[r2SCAN] Co2PdTe4 in Fd-3m: E above hull = 0.0 meV atom⁻¹, cohesive energy per atom = 3.45 eV per atom, N(EF) = 0.34 per eV per atom, bare Sommerfeld coefficient = 5.60 mJ/(mol K²), mass density = 7.81 g/cm3, ΔHf (incl. SOC) = -0.211 eV per atom
[PBEsol] CaMg5P4 in P-3m1: lowest zone-center optical phonon frequency (negative if imaginary) = 90.83 cm⁻¹, mean high-frequency relative permittivity = 8.716, average linear thermal expansion coefficient at 300 K = 14.33 10⁻⁶/K, average Grüneisen parameter at 300 K = 1.444, heat capacity at constant pressure (300 K) = 227.4 J/(mol K), entropy (298.15 K) = 262.2 J/(mol K)
[r²SCAN+rVV10] Cs5Sb2Br12 in C2/m: E above hull = 78 meV atom⁻¹, cohesive energy per atom = 2.81 eV per atom, N(EF) = 0.34 per eV per atom, bare Sommerfeld coefficient = 15.4 mJ/(mol K²), mass density = 3.41 g/cm3, ΔHf (incl. SOC) = -1.368 eV per atom
[r2SCAN] MgGeP in P-3m1: E above hull = 109 meV atom⁻¹, cohesive energy per atom = 3.36 eV per atom, N(EF) = 0.06 per eV per atom, bare Sommerfeld coefficient = 0.39 mJ/(mol K²), mass density = 3.14 g/cm3
[r2SCAN] Na2MnSb2S6 in C2/m: E above hull = 83 meV atom⁻¹, cohesive energy per atom = 3.28 eV per atom, N(EF) = 0.32 per eV per atom, bare Sommerfeld coefficient = 8.4 mJ/(mol K²), mass density = 3.55 g/cm3, ΔHf (incl. SOC) = -0.712 eV per atom
[first-order quasi-harmonic phonons in HSE06 (with r²SCAN's k-mesh correction)] La2MgTiO6 in P21/c: mean linear thermal expansivity αV/3 at 300 K from HSE06 = 8.5 10⁻⁶/K, average linear CTE (300–1000 K, HSE06) = 9.9 10⁻⁶/K, average Grüneisen parameter at 300 K (HSE06) = 1.43, (∂P/∂T)_V at 300 K (HSE06) = 3.85 MPa/K, Reuss bulk modulus BR at 300 K (HSE06) = 149.4 GPa, specific heat at constant pressure at 300 K calculated with HSE06 = 201 J/(mol K)
[PBEsol+DMFT] Cu2Ga2S5 in P-3m1: Sommerfeld coefficient γ = 11.286 mJ/(mol K²)
[r2SCAN] Y2RhSbO7 in Imma: phonon entropy Sph(50 K) = 9 J/(mol K), phonon entropy Sph(100 K) = 43 J/(mol K), phonon entropy Sph(200 K) = 125 J/(mol K), phonon entropy Sph(298 K) = 199 J/(mol K), phonon entropy Sph(600 K) = 363 J/(mol K), phonon entropy Sph(1000 K) = 496 J/(mol K)
[r2SCAN] CaSc4Ag5 in P4/mmm: E above hull = 11 meV atom⁻¹, cohesive energy per atom = 3.52 eV per atom, N(EF) = 0.67 per eV per atom, bare Sommerfeld coefficient = 15.8 mJ/(mol K²), mass density = 6.06 g/cm3
[PBEsol+DMFT] HfNbGaC in P-3m1: Sommerfeld coefficient γ = 2.700 mJ/(mol K²)
[r2SCAN] SbAs2P in P4mm: E above hull = 119 meV atom⁻¹, cohesive energy per atom = 2.80 eV per atom, N(EF) = 0.10 per eV per atom, bare Sommerfeld coefficient = 0.92 mJ/(mol K²), mass density = 5.67 g/cm3, ΔHf (incl. SOC) = 0.120 eV per atom
[r2SCAN] Ti4PdPt in P4/mmm: E above hull = 45 meV atom⁻¹, cohesive energy per atom = 5.36 eV per atom, N(EF) = 0.53 per eV per atom, bare Sommerfeld coefficient = 7.50 mJ/(mol K²), mass density = 8.58 g/cm3, ΔHf (incl. SOC) = -0.599 eV per atom
[PBEsol+DMFT] Nb5CoZn4 in P4/mmm: Sommerfeld coefficient γ = 18.23 mJ/(mol K²)
[PBEsol+DMFT] CrIr5 in P4/mmm: Sommerfeld coefficient γ = 14.922 mJ/(mol K²)
[PBEsol+DMFT] Ag5NiSn2 in R3m: Sommerfeld coefficient γ = 7.480 mJ/(mol K²)
[r²SCAN+rVV10] AgAlGeSe4 in I-4: phonon entropy Sph(50 K) = 43.4 J/(mol K), phonon entropy Sph(100 K) = 104.3 J/(mol K), phonon entropy Sph(200 K) = 196.0 J/(mol K), phonon entropy Sph(298 K) = 258.3 J/(mol K), phonon entropy Sph(600 K) = 375.9 J/(mol K), phonon entropy Sph(1000 K) = 464.1 J/(mol K)
[r2SCAN] Sc6PN2S3 in C2/m: E above hull = 88 meV atom⁻¹, cohesive energy per atom = 5.84 eV per atom, N(EF) = 0.28 per eV per atom, bare Sommerfeld coefficient = 8.0 mJ/(mol K²), mass density = 3.74 g/cm3
[r2SCAN] CaBe2P2 in P-3m1: phonon entropy Sph(50 K) = 2.5 J/(mol K), phonon entropy Sph(100 K) = 16.5 J/(mol K), phonon entropy Sph(200 K) = 57.5 J/(mol K), phonon entropy Sph(298 K) = 94.0 J/(mol K), phonon entropy Sph(600 K) = 171.5 J/(mol K), phonon entropy Sph(1000 K) = 233.0 J/(mol K)
[r²SCAN+rVV10] La12Ga3N4 in Im-3m: E above hull = 80 meV atom⁻¹, cohesive energy per atom = 5.02 eV per atom, N(EF) = 0.55 per eV per atom, bare Sommerfeld coefficient = 24.3 mJ/(mol K²), mass density = 6.21 g/cm3
[PBEsol+DMFT] 1T-NbS2 in P-3m1: Sommerfeld coefficient γ = 5.388 mJ/(mol K²) [experimental value: NbS2 (P63/mmc): Sommerfeld coefficient 18.39 mJ/(mol K²) (below 10 K, from the heat capacity, on a polycrystal)]
[r2SCAN] double perovskite Sr2GdRuO6: isochoric molar heat capacity at 50 K = 42 J/(mol K), isochoric molar heat capacity at 100 K = 101 J/(mol K), isochoric molar heat capacity at 200 K = 172 J/(mol K), isochoric molar heat capacity at 298 K = 205 J/(mol K), isochoric molar heat capacity at 600 K = 236 J/(mol K), isochoric molar heat capacity at 1000 K = 244 J/(mol K)
[PBEsol+DMFT] VSi3C4 in R3m: Sommerfeld coefficient γ = 13.392 mJ/(mol K²)
[PBEsol+DMFT] TaV2N3 in R32: Sommerfeld coefficient γ = 1.128 mJ/(mol K²)
[r²SCAN+rVV10] AuS in C2/m: isochoric molar heat capacity at 50 K = 17.8 J/(mol K), isochoric molar heat capacity at 100 K = 28.0 J/(mol K), isochoric molar heat capacity at 200 K = 40.6 J/(mol K), isochoric molar heat capacity at 298 K = 45.2 J/(mol K), isochoric molar heat capacity at 600 K = 48.6 J/(mol K), isochoric molar heat capacity at 1000 K = 49.4 J/(mol K)
[r2SCAN] Fe3Te4 in R-3: E above hull = 74 meV atom⁻¹, cohesive energy per atom = 3.34 eV per atom, N(EF) = 0.42 per eV per atom, bare Sommerfeld coefficient = 6.93 mJ/(mol K²), mass density = 6.89 g/cm3, ΔHf (incl. SOC) = -0.040 eV per atom
[r2SCAN] NaMnFeS3 in P2_1/m: E above hull = 40 meV atom⁻¹, cohesive energy per atom = 3.92 eV per atom, N(EF) = 0.20 per eV per atom, bare Sommerfeld coefficient = 2.88 mJ/(mol K²), mass density = 3.11 g/cm3
[PET-OMat, harmonic, at constant volume, on a structure that the potential relaxed and DFT didn't] Sc2Si in P-62m: harmonic heat capacity at 298 K by a learned potential = 69.0 J/(mol K)
[r2SCAN] SrIrIn3 in Pnma: E above hull = 18 meV atom⁻¹, cohesive energy per atom = 3.70 eV per atom, N(EF) = 0.52 per eV per atom, bare Sommerfeld coefficient = 6.10 mJ/(mol K²), mass density = 8.39 g/cm3, ΔHf (incl. SOC) = -0.476 eV per atom
[PBEsol+DMFT] MgV3N in Pm-3m: Sommerfeld coefficient γ = 36.865 mJ/(mol K²)
[r2SCAN] YAg2CuF8 in P-1: E above hull = 68 meV atom⁻¹, cohesive energy per atom = 4.16 eV per atom, N(EF) = 0.35 per eV per atom, bare Sommerfeld coefficient = 10.0 mJ/(mol K²), mass density = 5.32 g/cm3
[r²SCAN+rVV10] talc (Mg3Si4O10(OH)2) in P-1: isochoric molar heat capacity at 50 K = 21 J/(mol K), isochoric molar heat capacity at 100 K = 88 J/(mol K), isochoric molar heat capacity at 200 K = 229 J/(mol K), isochoric molar heat capacity at 298 K = 319 J/(mol K), isochoric molar heat capacity at 600 K = 437 J/(mol K), isochoric molar heat capacity at 1000 K = 481 J/(mol K) [experimental value: heat capacity 321.7 J/(mol K) (298.15 K)]
[r2SCAN] amorphous Fe65Co24B11 (remark: a learned potential made the glass): vibrational entropy (300 K) = 3.22 k_B per atom, zero-point energy = 43.4 meV atom⁻¹